formula	space group	case	functional	remark	result	expt.
tetragonal MgY2Ni4Sn3	P-4m2	-	PBEsol	-	energy of formation -0.50 eV/atom	-
monoclinic Pt7Ag4	C2/m	-	r2SCAN	-	states at Fermi level with spin-orbit coupling 0.77 per eV per atom	-
P42/mnm FeF2(001) on a R-3m MgAl2Se4(0001) substrate	-	-	r2SCAN+rVV10 with HSE06 band edges	-	valence offset (film less substrate) 0.38 eV; conduction offset (film less substrate) 2.13 eV	-
tetragonal Rb2NpS4	I4/mmm	-	r2SCAN+rVV10	-	energy above hull 117 meV/atom; cohesive energy 4.08 eV/atom; density 4.15 g/cm³; formation energy with spin-orbit coupling -1.403 eV/atom	-
rhombohedral Ba2YBiO6	R-3	-	DD-r2SCANH with spin-orbit coupling	-	calculated band gap 4.74 eV	-
alpha-ThSi2-type LaGe2	I41/amd	-	LDA	-	energy of formation -0.70 eV/atom	-
tetragonal SrAu6Si2	P4/mmm	-	r2SCAN	-	resistivity times mean free path along worst axis 24.0 ×10⁻¹⁶ Ω m²	-
tetragonal Y2Ti2GeSi	P4mm	-	PET-OMat-S (machine-learned potential)	-	lowest optical phonon at the zone centre (negative if imaginary) 114.0 cm⁻¹	-
tetragonal TaMn2Pt	P4/mmm	-	r2SCAN	-	mean interband ε2 from 800 to 2500 nm 31	-
Ca2MnNbO6	P21/m	-	r2SCAN+U	-	shear modulus 83.3 GPa; Young's modulus 212 GPa; Poisson ratio 0.27; density 4.57 g/cm³; hydrostatic bulk modulus 154 GPa; universal anisotropy index 0.27	-
tetragonal MnHfTiO6	P42nm	-	r2SCAN+U	-	energy above hull 58 meV/atom; density 6.48 g/cm³; formation energy with spin-orbit coupling -2.953 eV/atom	-
orthorhombic CaLaNiRh	Amm2	-	r2SCAN	-	reflectance (450 nm) 54 %; reflectance (550 nm) 53 %; reflectance (633 nm) 53 %; reflectance (650 nm) 53 %	-
tetragonal FeInNpO6	P42nm	-	r2SCAN+U	-	net moment 0.67 μB/atom	-
hexagonal Ce6CoSn2	P-62m	-	PBEsol	-	density 8.554 g/cm³; mean distance to the nearest neighbour 2.966 Å; lattice constant a 8.552 Å; lattice constant c 3.485 Å; mean distance from Ce to its 2 nearest neighbours 2.940 Å	-
zinc-blende AlAs	F-43m	-	revTPSS	-	energy of formation -0.47 eV/atom	formation enthalpy -116.3 kJ/mol (298.15 K)
monoclinic PbTcBr6	C2/m	-	r2SCAN+rVV10	-	hole mass (at 3° from c) 0.77 m_e; hole mass (along b) 3.1 m_e; hole mass (at 3° from the normal to the bc plane) 19 m_e	-
Fm-3m ThN(111) deposited on P63mc GaN(0001)A	-	-	r2SCAN+rVV10 with HSE06 band edges	this method failed a lab check: a barrier's change between two metals on one substrate	electron barrier 1.68 eV; hole barrier 1.52 eV	-
hexagonal YRu3Si2	P6/mmm	-	PBEsol	-	volume 15.7 Å³/atom	-
GeSi3Te4	Pm-3m	-	r2SCAN+rVV10	-	energy of formation 0.19 eV/atom	-
orthorhombic Ta2FeB2	Cmmm	-	r2SCAN	-	electrons per atom (filled shells, Ta 5d) 4.0; band centre from the Fermi level (filled shells, Ta 5d) -3.21 eV; electrons per atom (filled shells, Fe 3d) 6.7; band centre from the Fermi level (filled shells, Fe 3d) -2.28 eV; electrons per atom (filled shells, B 2p) 2.6; band centre from the Fermi level (filled shells, B 2p) -4.87 eV	-
monoclinic HfO2	P21/c	S on O's site next to Ta on Hf's site	HSE06	the host may rearrange around S_O–Ta_Hf(+7); S_O–Ta_Hf(+7) may not be converged; a level of S_O–Ta_Hf may be missing; shallow levels aren't counted	highest stable charge 7 e	-
rhombohedral ScRhF6	R-3	Zn substituting for Sc, in the growth limit that most favours this defect	r2SCAN with HSE06 band edges	further charges may be stable	formation energy with Fermi level in mid gap -0.47 eV	-
ε-titanium monoxide	-	biaxially strained by +0.75% in the (0001) plane	r2SCAN	-	volume 10.4 Å³/atom	unstrained TiO (Fm-3m): volume 9.89 Å³/atom (diffraction)
SnAuAgIn	I-4m2	-	r2SCAN-L	doubtful	mean Fermi velocity 9.376 10⁵ m/s	-
tetragonal LiPaN2	I41/amd	-	r2SCAN	-	energy above hull 0.0 meV/atom; cohesive energy 5.99 eV/atom; density 7.93 g/cm³; formation energy with spin-orbit coupling -1.631 eV/atom	-
trigonal Cs3RbMg2Br8	P-3m1	-	r2SCAN+rVV10	-	mean electron mass 0.39 m_e	-
tetragonal YPuO4	P4/mmm	-	r2SCAN shifted to the HSE06 gap	-	refractive index at 589 nm (across c) 3.40; refractive index at 589 nm (along c) 2.66	-
K3LiMo2O8	P-3m1	-	r2SCAN	-	field gradient Vzz (Li) -0.076 ×10²¹ V/m²; field gradient's asymmetry (Li) 0.00; quadrupole coupling size (Li) 0.073 MHz; highest NQR line (Li) 0.037 MHz; field gradient Vzz (Mo) -5.46 ×10²¹ V/m²; field gradient's asymmetry (Mo) 0.00	-
orthorhombic NaCdSb	Pnma	-	r2SCAN+rVV10	-	volume 26.4 Å³/atom	-
rhombohedral BaBi2Co2O8	R-3	-	r2SCAN+U	-	density 6.94 g/cm³; energy above competing phases 225 meV/atom	-
triclinic Sn2Nb2O5	P-1	-	r2SCAN+rVV10	-	volume 16.3 Å³/atom	-
monoclinic ZrTaSe4	C2/m	-	r2SCAN+rVV10	-	electrons per atom (filled shells, Zr 4d) 2.8; electrons per atom (filled shells, Ta 5d) 3.7; electrons per atom (filled shells, Se 4p) 4.4; band centre from the Fermi level (filled shells, Se 4p) -3.51 eV	-